Simulation summary

## A15 V3Si [Pm-3n]
DFT-PBEsol results
cell length a: 4.649 Å
D_calc: 5.978 g cm⁻³
mean nearest-neighbor separation: 2.393 Å
measured: a = 4.725 Å (cubic), density = 5.67 g/cm³ (X-ray)

## Mo3WS8 [Imm2]
r2SCAN+D3(BJ) results
cell length a: 3.169 Å
unit-cell parameter b: 24.72 Å
c lattice constant: 5.489 Å

## CaMg2Sb2 [P-3m1], -0.5% biaxial strain in the (0001) plane
DFT-PBEsol results
cell length a: 4.620 Å
c lattice constant: 7.485 Å
D_calc: 3.986 g cm⁻³
mean nearest-neighbor separation: 2.911 Å
minimum first-shell coordination distance d_min of Mg: 2.834 Å
distance from Mg to its farthest first-shell neighbor: 2.914 Å
measured: unstrained CaMg2Sb2 (Al2CaSi2 type, P-3m1): a = 4.66, c = 7.58 Å (X-ray diffraction), density = 3.95 g/cm³ (direct density measurement)

## KLaSnNbO6 [F-43m], at 2.5 GPa
DFT-PBEsol results
cell length a: 8.023 Å
D_calc: 6.245 g cm⁻³
mean nearest-neighbor separation: 2.163 Å
⟨d⟩ from the Sn site to its 6 NNs: 2.021 Å

## ordered In0.5Al0.5Sb [P3m1]
DFT-PBEsol results
cell length a: 4.470 Å
c lattice constant: 7.363 Å
D_calc: 5.022 g cm⁻³
mean nearest-neighbor separation: 2.710 Å
minimum first-shell coordination distance d_min of Sb: 2.675 Å
distance from Sb to its farthest first-shell neighbor: 2.823 Å

## LaAg2 [Imma]
DFT-PBEsol results
cell length a: 4.790 Å
unit-cell parameter b: 7.152 Å
c lattice constant: 8.145 Å

## CsCoV2O7 [P2/c]
PBE+U results
cell length a: 9.161 Å
unit-cell parameter b: 4.808 Å
c lattice constant: 6.897 Å
conventional-cell β: 100.6 °

## ordered AlSe0.5S0.5, isolated sheet
DFT-PBEsol results
cell length a: 3.630 Å
vertical distance between the top and bottom atoms: 4.843 Å

## wurtzite ZnO [P63mc], -2.25% biaxial strain in the (0001) plane
DFT-PBEsol results
cell length a: 3.159 Å
c lattice constant: 5.333 Å
D_calc: 5.865 g cm⁻³
mean nearest-neighbor separation: 1.956 Å
minimum first-shell coordination distance d_min of O: 1.956 Å
distance from O to its farthest first-shell neighbor: 1.958 Å
measured: unstrained ZnO (P63mc): a = 3.249, c = 5.206 Å; unstrained ZnO (zincite, P63mc): density = 5.68 g/cm³ (from specific gravity)

## B2 ScAg [Pm-3m]
DFT-PBEsol results
cell length a: 3.383 Å
D_calc: 6.556 g cm⁻³
mean nearest-neighbor separation: 2.930 Å
measured: a = 3.412 Å (experimental lattice constant quoted from earlier work)

## half-Heusler YNiBi [F-43m]
DFT-PBEsol results
cell length a: 6.390 Å
D_calc: 9.078 g cm⁻³
mean nearest-neighbor separation: 2.767 Å
average distance d_avg from Y to the 4 nearest atoms: 2.767 Å
measured: a = 6.412 Å (polycrystal)

## matlockite-type CaFCl, -1.5% biaxial strain in the (001) plane
DFT-PBEsol results
cell length a: 3.794 Å
c lattice constant: 6.897 Å
D_calc: 3.163 g cm⁻³
mean nearest-neighbor separation: 2.518 Å
minimum first-shell coordination distance d_min of Ca: 2.326 Å
distance from Ca to its farthest first-shell neighbor: 2.326 Å
measured: unstrained CaFCl (PbFCl type, P4/nmm): a = 3.9 Å

## AlH3 [R-3c]
DFT-PBEsol results
cell length a: 4.344 Å
c lattice constant: 11.77 Å
D_calc: 1.554 g cm⁻³
mean nearest-neighbor separation: 1.725 Å
minimum first-shell coordination distance d_min of Al: 1.725 Å
distance from Al to its farthest first-shell neighbor: 1.725 Å
measured: a = 4.449, c = 11.804 Å (powder), density = 1.42 g/cm³

## trigonal Mg3Sb2, +1.5% biaxial strain in the (0001) plane
DFT-r2SCAN results
cell length a: 4.636 Å
c lattice constant: 7.186 Å
D_calc: 3.928 g cm⁻³
mean nearest-neighbor separation: 2.906 Å
minimum first-shell coordination distance d_min of Sb: 2.847 Å
distance from Sb to its farthest first-shell neighbor: 3.142 Å
measured: unstrained Mg3Sb2 (D5_2, P-3m1): a = 4.573, c = 7.229 Å; unstrained Mg3Sb2 (P-3m1): density = 3.99 g/cm³

## InSb, at 4 GPa
DFT-PBEsol results
cell length a: 6.353 Å
D_calc: 6.127 g cm⁻³
mean nearest-neighbor separation: 2.751 Å
minimum first-shell coordination distance d_min of Sb: 2.751 Å
distance from Sb to its farthest first-shell neighbor: 2.751 Å
volumetric change: -7.550 %
measured: InSb (F-43m) at ambient pressure: a = 6.479 Å (298 K), density = 5.8 g/cm³

## antifluorite K2Se [Fm-3m]
DFT-PBEsol results
cell length a: 7.585 Å
D_calc: 2.393 g cm⁻³
mean nearest-neighbor separation: 3.284 Å
minimum first-shell coordination distance d_min of K: 3.284 Å
distance from K to its farthest first-shell neighbor: 3.284 Å
measured: a = 7.68 Å (fluorite, X-ray diffraction), density = 2.29 g/cm³ (cubic, 298 K)

## Al5BN6 [R3], -0.5% biaxial strain in the (0001) plane
DFT-PBEsol results
cell length a: 5.218 Å
c lattice constant: 14.56 Å
D_calc: 3.333 g cm⁻³
mean nearest-neighbor separation: 1.756 Å
minimum first-shell coordination distance d_min of Al: 1.824 Å
distance from Al to its farthest first-shell neighbor: 1.933 Å

## GaAlSb2 [P-4m2], +2.25% biaxial strain in the (001) plane
DFT-PBEsol results
cell length a: 4.444 Å
c lattice constant: 5.997 Å
D_calc: 4.771 g cm⁻³
mean nearest-neighbor separation: 2.678 Å
minimum first-shell coordination distance d_min of Ga: 2.676 Å
distance from Ga to its farthest first-shell neighbor: 2.676 Å

## wurtzite MgSe, at 4.5 GPa
DFT-PBEsol results
cell length a: 4.121 Å
c lattice constant: 6.566 Å
D_calc: 3.553 g cm⁻³
mean nearest-neighbor separation: 2.501 Å
minimum first-shell coordination distance d_min of Se: 2.501 Å
distance from Se to its farthest first-shell neighbor: 2.511 Å
measured: MgSe (hexagonal, P63mc) at ambient pressure: a = 4.145, c = 6.723 Å; MgSe (phase not stated) at ambient pressure: density = 4.21 g/cm³

## alpha-TiAu
DFT-PBEsol results
cell length a: 3.306 Å
c lattice constant: 6.010 Å
D_calc: 12.37 g cm⁻³
mean nearest-neighbor separation: 2.704 Å
measured: a = 3.33 Å (TiCu type (B11), room-temperature phase)

## 1T-SnSe2 [P-3m1], selenium-site sulfur, 1 in 18
r2SCAN+D3(BJ) results
cell length a: 3.820 Å
c lattice constant: 6.189 Å
doped-site bond distance d_avg, averaged over the 3 nearest neighbours: 2.602 Å
volume change per atom: -0.620 %

## HfTeSe, isolated sheet
DFT-PBE results
cell length a: 3.861 Å
mean nearest-neighbor separation: 2.757 Å
vertical distance between the top and bottom atoms: 3.692 Å
average distance d_avg from Se to the 3 nearest atoms: 2.692 Å
average distance d_avg from Te to the 3 nearest atoms: 2.895 Å

## CaPt3O4 [Pm-3n]
DFT-PBE results
cell length a: 5.855 Å
D_calc: 11.40 g cm⁻³
mean nearest-neighbor separation: 2.128 Å
average distance d_avg from Ca to the 8 nearest atoms: 2.535 Å

## ordered In0.5Al0.5N [P3m1], +1.6% biaxial strain in the (0001) plane
DFT-PBEsol results
cell length a: 3.360 Å
c lattice constant: 5.403 Å
D_calc: 5.338 g cm⁻³
mean nearest-neighbor separation: 1.965 Å
minimum first-shell coordination distance d_min of In: 2.107 Å
distance from In to its farthest first-shell neighbor: 2.184 Å

## SrGaSiH [P3m1], +1.2% biaxial strain in the (0001) plane
DFT-PBEsol results
cell length a: 4.199 Å
c lattice constant: 4.789 Å
D_calc: 4.233 g cm⁻³
ε_⊥ (normal to the (0001) plane): -1.059 %
measured: unstrained SrGaSiH (P3m1): a = 4.188, c = 5.003 Å (diffraction)

## AuSb2 [Pa-3], at 2 GPa
DFT-PBEsol results
cell length a: 6.623 Å
D_calc: 10.07 g cm⁻³
mean nearest-neighbor separation: 2.745 Å
minimum first-shell coordination distance d_min of Sb: 2.745 Å
distance from Sb to its farthest first-shell neighbor: 2.878 Å
volumetric change: -2.172 %
measured: AuSb2 (aurostibite, pyrite type, Pa-3) at ambient pressure: density = 9.98 g/cm³ (synthetic material); AuSb2 (cP12, Pa-3) at ambient pressure: a = 6.66 Å

## NaSnN [P63mc]
DFT-PBEsol results
cell length a: 3.321 Å
c lattice constant: 10.88 Å
D_calc: 4.975 g cm⁻³
mean nearest-neighbor separation: 2.295 Å
minimum first-shell coordination distance d_min of N: 2.199 Å
distance from N to its farthest first-shell neighbor: 2.199 Å
measured: a = 3.331, c = 10.892 Å (220 K, diffraction)

## CrSb2 [Pnn2], -3.6% uniaxial strain along [010]
DFT-PBEsol results
cell length a: 6.044 Å
unit-cell parameter b: 6.556 Å
c lattice constant: 3.257 Å
D_calc: 7.606 g cm⁻³
mean nearest-neighbor separation: 2.641 Å
minimum first-shell coordination distance d_min of Cr: 2.641 Å
measured: unstrained CrSb2 (loellingite, Pnnm): density = 7.25 g/cm³ (80 K)

## HfZr2CN2 [P3m1]
DFT-PBEsol results
cell length a: 3.237 Å
c lattice constant: 7.919 Å
D_calc: 9.266 g cm⁻³
mean nearest-neighbor separation: 2.274 Å

## Ru7B3 [P63mc], boron-site carbon, 8.33% C
DFT-r2SCAN results
cell length a: 7.464 Å
c lattice constant: 4.711 Å
doped-site bond distance d_avg, averaged over the 6 nearest neighbours: 2.114 Å
volume change per atom: -0.045 %

## layered LiCoO2 [R-3m], -1.2% biaxial strain in the (0001) plane
DFT-PBEsol results
cell length a: 2.781 Å
c lattice constant: 13.91 Å
D_calc: 5.231 g cm⁻³
mean nearest-neighbor separation: 1.942 Å
minimum first-shell coordination distance d_min of Co: 1.899 Å
distance from Co to its farthest first-shell neighbor: 1.899 Å
measured: unstrained LiCoO2 (layered rhombohedral, R-3m): density = 5.05 g/cm³; unstrained LiCoO2 (layered, R-3m): a = 2.82, c = 14.06 Å

## AlB2 [P6/mmm]
DFT-PBEsol results
cell length a: 3.001 Å
c lattice constant: 3.265 Å
D_calc: 3.169 g cm⁻³
mean nearest-neighbor separation: 1.949 Å
average distance d_avg from Al to the 12 nearest atoms: 2.381 Å
measured: a = 3.009, c = 3.262 Å (AlB2 type), density = 3.19 g/cm³ (298 K)